Computed values

monoclinic strontium lead iodide (Sr₄PbI₄) (C2/m) | r2SCAN+rVV10 | S_vib(50 K) 108.0 J/(mol K) | S_vib(100 K) 230.4 J/(mol K) | S_vib(200 K) 376.2 J/(mol K) | S_vib(298 K) 463.5 J/(mol K) | S_vib(600 K) 619.2 J/(mol K) | S_vib(1000 K) 733.5 J/(mol K)
amorphous Al60Hf28Si12 oxynitride with 30% N | r2SCAN+rVV10 (remark: a learned potential made the glass) | lattice vibrational entropy at room temperature 1.82 k_B per atom | energy of zero-point motion 86.5 meV per atom
monoclinic lanthanum palladium scandium sulfide (LaPdScS₃) (P2₁/m) | DFT-r2SCAN | E_hull 70 meV per atom | cohesive energy (E_coh) 5.41 eV atom⁻¹ | Fermi-level density of states 0.10 per eV per atom | Sommerfeld parameter γ from the bare DOS at EF 1.38 mJ/(mol K²) | theoretical density 5.28 g cm⁻³
gillespite-type CaCrSi₄O₁₀ | r2SCAN+U | S_vib(50 K) 19 J/(mol K) | S_vib(100 K) 66 J/(mol K) | S_vib(200 K) 168 J/(mol K) | S_vib(298 K) 258 J/(mol K) | S_vib(600 K) 470 J/(mol K) | S_vib(1000 K) 654 J/(mol K)
Au₃In:Fe,Pb (4 Fe_Au per 18 Au sites, 2 Pb_In per 6 In sites) | DFT-r2SCAN (remark: it fails the test of stability) | (V_compound − V_elements)/V_elements -1.07 % | heat of formation -0.0225 eV/atom | energy above competing phases 0.087 eV/atom
monoclinic CoNi₃Pt intermetallic (P2₁/m) | DFT-r2SCAN | E_hull 68 meV per atom | cohesive energy (E_coh) 4.89 eV atom⁻¹ | Fermi-level density of states 1.20 per eV per atom | Sommerfeld parameter γ from the bare DOS at EF 14.20 mJ/(mol K²) | theoretical density 12.21 g cm⁻³ | energy of formation including the spin-orbit interaction -0.014 eV atom⁻¹
Hf4AlP (P4/mcc) | DFT-r2SCAN | E_hull 28 meV per atom | cohesive energy (E_coh) 6.12 eV atom⁻¹ | Fermi-level density of states 0.39 per eV per atom | Sommerfeld parameter γ from the bare DOS at EF 5.46 mJ/(mol K²) | theoretical density 11.35 g cm⁻³ | energy of formation including the spin-orbit interaction -0.712 eV atom⁻¹
tetragonal yttrium aluminum oxide (Y₄Al₂O) (I4/mmm), element: O | r2SCAN, harmonic, at constant volume | molar heat capacity at constant volume at 298 K (harmonic, r²SCAN) 161.0 J/(mol K)
monoclinic LiNb₃O₈ (lithium triniobate) (P2₁/c) | first-order quasi-harmonic phonons in HSE06 (with r2SCAN's k-mesh correction) | average linear thermal expansion coefficient at room temperature (HSE06) 11.2 ppm/°C | mean linear thermal expansion coefficient from 300 to 1000 K calculated with HSE06 12.7 ppm/°C | HSE06 Grüneisen parameter γ at room temperature 1.21 | thermal pressure coefficient γV at room temperature calculated with HSE06 3.27 MPa/K | Reuss bound on the bulk modulus at room temperature calculated with the HSE06 hybrid functional 92.8 GPa | isobaric molar heat capacity at room temperature using the HSE06 hybrid functional 227 J/(mol K)
rhombohedral BaLa₂Mg₉ intermetallic (R3̄m) | DFT-r2SCAN | E_hull 28 meV per atom | cohesive energy (E_coh) 2.21 eV atom⁻¹ | Fermi-level density of states 0.80 per eV per atom | Sommerfeld parameter γ from the bare DOS at EF 22.6 mJ/(mol K²) | theoretical density 3.04 g cm⁻³
trigonal V₆C₅ | DFT-r2SCAN | S_vib(50 K) 2 J/(mol K) | S_vib(100 K) 19 J/(mol K) | S_vib(200 K) 79 J/(mol K) | S_vib(298 K) 143 J/(mol K) | S_vib(600 K) 296 J/(mol K) | S_vib(1000 K) 427 J/(mol K)
rhombohedral AlB₃As₄ (R3m) | DFT-PBEsol | lowest q = 0 optical phonon frequency ν_opt (minus sign if imaginary) 66.75 1/cm | isotropically averaged linear thermal expansion coefficient (TEC) at room temperature 1.507 ppm/°C | Grüneisen coefficient at a temperature of 300 K 0.241 | constant-pressure heat capacity (Cp) at room temperature 151.68 J/(mol K) | S at 298.15 K 168.72 J/(mol K)
monoclinic WNb₃S₇Te (Pm), -2.4% biaxial strain in the (001) plane | PBEsol+DMFT | linear specific heat coefficient γ 20.46 mJ/(mol K²)
germanium-silicon-selenium glass (29 at.% Ge, 18 at.% Si and 53 at.% Se) | r2SCAN+rVV10 (remark: a learned potential made the glass) | lattice vibrational entropy at room temperature 4.41 k_B per atom | energy of zero-point motion 33.6 meV per atom
cubic barium calcium iron oxide (Ba₂CaFeO₆) (Fm3̄m) | r2SCAN+U | S_vib(50 K) 20 J/(mol K) | S_vib(100 K) 69 J/(mol K) | S_vib(200 K) 166 J/(mol K) | S_vib(298 K) 244 J/(mol K) | S_vib(600 K) 401 J/(mol K) | S_vib(1000 K) 525 J/(mol K)
tetragonal hafnium magnesium titanium phosphide (HfMgTi₂P₂) (I4mm) | PBEsol+DMFT | linear specific heat coefficient γ 16.668 mJ/(mol K²)
tetragonal AgIn₃As₂Se₂ (P4̄m2) | r2SCAN+rVV10, harmonic | r2SCAN+rVV10 maximum phonon frequency ω_max 236 1/cm | phonon entropy at 298 K from r²SCAN with van der Waals corrections 332.0 J/(mol K) | largest imaginary phonon frequency from dispersion-corrected r2SCAN (given as negative, 0 if none) 0 1/cm | RMS displacement of In along one axis at 0 K (r2SCAN) 0.0427 Å | ⟨F⟩_In (r²SCAN) 131 N/m | single-axis r.m.s. atomic displacement √⟨u²⟩ of In at T = 298 K (r2SCAN with van der Waals correction) 0.1186 Å
Al₁₈.₆Ba₁₅B₁₀.₆O₄₉.₆N₆.₁ glass | r2SCAN+rVV10 (remark: a learned potential made the glass) | lattice vibrational entropy at room temperature 2.36 k_B per atom | energy of zero-point motion 85.6 meV per atom
tetragonal strontium nickel gold antimonide (Sr₂Ni₃AuSb₄) (P4̄m2) | DFT-r2SCAN | E_hull 72 meV per atom | cohesive energy (E_coh) 3.69 eV atom⁻¹ | Fermi-level density of states 0.44 per eV per atom | Sommerfeld parameter γ from the bare DOS at EF 10.3 mJ/(mol K²) | theoretical density 7.91 g cm⁻³ | energy of formation including the spin-orbit interaction -0.572 eV atom⁻¹
orthorhombic PdPt₂Bi intermetallic (Imma) | DFT-r2SCAN | E_hull 99 meV per atom | cohesive energy (E_coh) 4.51 eV atom⁻¹ | Fermi-level density of states 0.61 per eV per atom | Sommerfeld parameter γ from the bare DOS at EF 5.76 mJ/(mol K²) | theoretical density 16.36 g cm⁻³ | energy of formation including the spin-orbit interaction 0.022 eV atom⁻¹
rhombohedral yttrium nickel boride (Y₂Ni₆B) (R3̄m) | DFT-r2SCAN | E_hull 79 meV per atom | cohesive energy (E_coh) 5.06 eV atom⁻¹ | Fermi-level density of states 0.37 per eV per atom | Sommerfeld parameter γ from the bare DOS at EF 7.83 mJ/(mol K²) | theoretical density 7.66 g cm⁻³
tetragonal cobalt aluminum germanide (Co₅Al₄Ge) (P4/mmm), +1% uniaxial strain along [001] | PBEsol+DMFT | linear specific heat coefficient γ 28.12 mJ/(mol K²)
Cr2B (I4/mcm) | PBEsol+DMFT | linear specific heat coefficient γ 8.190 mJ/(mol K²) [experiment: Cr2B (Fddd): Sommerfeld coefficient 11.1 mJ/(mol K²) (from 2 to 10 K, from the heat capacity, on a polycrystal)]
orthorhombic Y₂ZnAl₃ intermetallic (Fmmm) | DFT-r2SCAN | E_hull 14 meV per atom | cohesive energy (E_coh) 3.95 eV atom⁻¹ | Fermi-level density of states 0.44 per eV per atom | Sommerfeld parameter γ from the bare DOS at EF 6.24 mJ/(mol K²) | theoretical density 4.30 g cm⁻³